Simulation summary

When fluorite-type niobium dihydride [Fm3̄m, #225] is calculated with PET-OMat-S (machine-learned potential), the volume per atom is 8 Å3/atom. When it is measured, the volume is 7.92 Å³/atom (diffraction). We ran PET-OMat-S (machine-learned potential) on pyrite FeS2 [Pa-3] and found that its volume per atom is 13 Å3/atom. Experiment gives it a volume of 13.24 Å³/atom (diffraction). When Pt₅P₂ [C2/c, #15] is calculated with DFT (PBE), the volume per atom is 17 Å3/atom. We ran DFT (r2SCAN) on MoNiSi [Pnma, #62] and found that its volume per atom is 13 Å3/atom. When Sc₅Ni₄Cd [P4/mmm, #123] is calculated with DFT (r2SCAN), the volume per atom is 17 Å3/atom. When Li₄SO [P4/mmm, #123] is calculated with DFT (LDA), the volume per atom is 11 Å3/atom. When Be2P2O7 [C2] is calculated with r2SCAN+rVV10, the volume per atom is 12 Å3/atom. We ran DFT (PBEsol) on rock salt calcium telluride [Fm3̄m, #225] ((001) biaxial strain, ε = +2%) and found that its volume per atom is 32 Å3/atom. When unstrained CaTe (Fm-3m) is measured, the volume is 31.93 Å³/atom (diffraction). When CsWO₃(OH) [P2₁, #4] is calculated with DFT (r2SCAN), the volume per atom is 16 Å3/atom. When MgAg₂Sb [Cmcm, #63] is calculated with DFT (PBEsol), the volume per atom is 20 Å3/atom. We ran DFT (PBEsol) on In₂GaAlN₄ [P3m1, #156] (uniaxial strain ∥ [0001]: +2.4%) and found that its volume per atom is 13 Å3/atom. We ran PBE+D3(BJ) on InAlP₂ [P4̄m2, #115] ((100) biaxial strain, ε = +0.8%) and found that its volume per atom is 23 Å3/atom. When diamond-cubic Ge [Fd-3m] (at 1.5 GPa) is calculated with Tersoff (force field), the volume per atom is 22 Å3/atom. In experiments on Ge (Fd-3m) at ambient pressure, the volume is 22.64 Å³/atom (298 K, diffraction). We ran PET-OMAD-S (machine-learned potential) on Sc2C [R-3m] and found that its volume per atom is 17 Å3/atom. We ran r2SCAN+rVV10 on ZnIn₂P₂ [P6̄m2, #187] and found that its volume per atom is 27 Å3/atom. When WSi₂C₃ [I4̄m2, #119] is calculated with PET-OMAD-S (machine-learned potential), the volume per atom is 11 Å3/atom. When ilmenite-type ZnSiO3 [R-3] is calculated with rigid-ion Morse (force field), the volume per atom is 9 Å3/atom. Experiment gives ZnSiO3 (C2/c) a volume of 11.05 Å³/atom (diffraction). We ran DFT (r2SCAN) on Sm₅MgBi₃ [P6₃/mcm, #193] and found that its volume per atom is 29 Å3/atom. We ran DFT (PBEsol) on cubic potassium tantalate (uniaxial strain ∥ [001]: -4.5%) and found that its volume per atom is 12 Å3/atom. Measurements on unstrained KTaO3 (Pm-3m) find a volume of 12.69 Å³/atom (298 K, diffraction). We ran DFT (PBE) on ZnSnAs₂ (zinc tin arsenide) [Pna2₁, #33] and found that its volume per atom is 26 Å3/atom. In the lab, ZnSnAs2 (I-42d) shows a volume of 25.04 Å³/atom (diffraction). When defect chalcopyrite zinc gallium telluride is calculated with DFT (PBE), the volume per atom is 32 Å3/atom. We ran DFT (r2SCAN) on Mg₂PdZn [Fm3̄m, #225] and found that its volume per atom is 16 Å3/atom. We ran DFT (r2SCAN) on LaTh₄Ni₄ [Immm, #71] and found that its volume per atom is 24 Å3/atom. We ran r2SCAN+rVV10 on Na₂InSn [P6̄m2, #187] and found that its volume per atom is 30 Å3/atom. When KSnBr₂F [Imm2, #44] is calculated with r2SCAN+rVV10, the volume per atom is 28 Å3/atom. When Ge2Sb2Se5 [P-3m1] is calculated with optB86b-vdW, the volume per atom is 25 Å3/atom. We ran DFT (r2SCAN) on Y₂Cu [Pnma, #62] and found that its volume per atom is 25 Å3/atom. We ran DFT (r2SCAN) on W₃Ni [Pm3̄m, #221] and found that its volume per atom is 15 Å3/atom. We ran r2SCAN+D4 on C8H6O4S2 [P-1] and found that its volume per atom is 11 Å3/atom. When VRu₂Be [Fm3̄m, #225] is calculated with DFT (r2SCAN), the volume per atom is 12 Å3/atom. We ran r2SCAN0 on alpha-alumina [R3̄c, #167] and found that its volume per atom is 8 Å3/atom. Measurements on it find a volume of 8.50 Å³/atom (diffraction). When RaPd2Ge [R-3m] is calculated with DFT (r2SCAN), the volume per atom is 24 Å3/atom.